Calculated properties

According to HSE06, Pt$_{2}$O$_{2}$F$_{3}$ (space group No. 15) has a calculated least direct gap of 0.66 eV.
When MgNiFe4O8 (alloy, Fd-3m) is measured, the band gap is 1.92 eV (nanostructure, UV-visible spectroscopy). According to HSE06, MgNiFe4O8 (space group C2/m, #12) has a calculated least direct gap of 3.19 eV.
According to HSE06, NaTlO$_{2}$ (space group No. 166) has a calculated least direct gap of 1.94 eV, a calculated band gap with spin-orbit coupling of 1.80 eV and a calculated least direct gap with spin-orbit coupling of 1.90 eV.
At the HSE06 level, metaarsenious acid (space group No. 33) shows a calculated least direct gap of 5.45 eV, a calculated band gap with spin-orbit coupling of 5.40 eV, a density of 2.57 g/cm³ and an energy above competing phases of 17 meV/atom.
At the r²SCAN level, Ce$_{2}$CuScS$_{5}$ (space group No. 36) shows a calculated least direct gap of 0.26 eV.
According to HSE06, ordered KCaSb$_{0.5}$P$_{0.5}$ (space group No. 99) has a calculated least direct gap of 2.24 eV, a calculated band gap with spin-orbit coupling of 2.08 eV and a calculated least direct gap with spin-orbit coupling of 2.08 eV.
At the HSE06 level, CrP$_{2}$O$_{7}$ (space group No. 14) shows a calculated least direct gap of 2.15 eV.
According to GW (G0W0 from r2SCAN), ordered Sn$_{0.25}$Ge$_{0.75}$O$_{2}$ (space group No. 71) has a calculated least direct gap of 3.87 eV, a quasiparticle weight at valence top of 0.78, a quasiparticle weight at conduction bottom of 0.84, a calculated band gap with spin-orbit coupling of 3.88 eV and a calculated least direct gap with spin-orbit coupling of 3.88 eV.
According to HSE06, SbP$_{2}$O$_{6}$F$_{2}$ (space group No. 147) has a calculated least direct gap of 1.47 eV and a calculated band gap with spin-orbit coupling of 1.37 eV.
According to HSE06, Rb$_{2}$PdBi$_{2}$ (space group No. 63) has a calculated least direct gap of 1.06 eV, a calculated band gap with spin-orbit coupling of 0.62 eV and a calculated least direct gap with spin-orbit coupling of 1.04 eV.
According to r²SCAN, Na$_{2}$Nb$_{2}$(P$_{2}$O$_{7}$)$_{3}$ (space group No. 176) has a calculated least direct gap of 3.27 eV.
At the HSE06 level, Pr$_{2}$Pd$_{2}$O$_{5}$ (space group No. 84) (remark: 4f levels left out) shows a calculated least direct gap of 2.98 eV.
At the HSE06 level, Y$_{2}$WO$_{3}$(SeO$_{3}$)$_{3}$ (space group No. 2) shows a calculated least direct gap of 4.82 eV, a calculated band gap with spin-orbit coupling of 4.72 eV and a calculated least direct gap with spin-orbit coupling of 4.78 eV.
At the r2SCAN+rVV10 level, Sr$_{5}$Sb$_{3}$O (space group No. 140) shows a calculated least direct gap of 0.19 eV and a calculated band gap with spin-orbit coupling of 0.00 eV.
At the HSE06 level, CoSc7Br12 (space group R-3) shows a calculated least direct gap of 0.68 eV, a calculated band gap with spin-orbit coupling of 0.65 eV and a calculated least direct gap with spin-orbit coupling of 0.68 eV.
At the HSE06 level, Sc$_{2}$TeSe$_{2}$ (space group No. 70) shows a calculated least direct gap of 0.83 eV.